CuGaO2 (Pna21) / HSE06 / calculated electronic band gap: 1.56 eV; vs experimental value: band gap = 1.47 eV (powder, diffuse reflectance absorption edge)
wolframite TaInO₄ (P2/c) / HSE06 / calculated electronic band gap: 5.32 eV
Tl₅Se₂I (I4/mcm) / DD-r²SCANH with spin-orbit coupling / calculated electronic band gap: 1.08 eV
ZrBa₃O₅ (Immm) / HSE06 / calculated electronic band gap: 4.02 eV